DFT results

Formula & Space group & Case & measured & Functional & Mean atomic volume [Å³/atom] \\
\hline
cubic zinc silver antimonide (ZnAgSb) & F-43m, no. 216 & - & - & revTPSS & 21.1 \\
SiC & P63/mmc & - & SiC (24-layer polytype, R3m): volume = 10.37 Å³/atom (diffraction) & DFT (r2SCAN) & 8.3 \\
hexagonal Na$_{3}$Sb & - & (0001) plane strained biaxially by +2% & unstrained Na3Sb (P63/mmc): volume = 29.48 Å³/atom (diffraction) & rSCAN & 30.5 \\
tetragonal strontium calcium nitride (Sr$_{2}$CaN$_{2}$) & I4/mmm, no. 139 & - & - & DFT (PBEsol) & 21.6 \\
tetragonal Li$_{2}$AsF$_{5}$ & P4$_{2}$, no. 77 & - & - & DFT (PBE) & 20.2 \\
zinc-blende AlP & F-43m & -0.5% biaxial strain in the (001) plane & - & DFT (r2SCAN) & 20.4 \\
cubic C & Fd-3m, no. 227 & - & volume = 5.67 Å³/atom (diffraction) & DFT (LDA) & 5.5 \\
cubic lithium manganese vanadium oxide (Li$_{4}$MnVO$_{8}$) & F-43m, no. 216 & - & - & DFT (r2SCAN) & 9.9 \\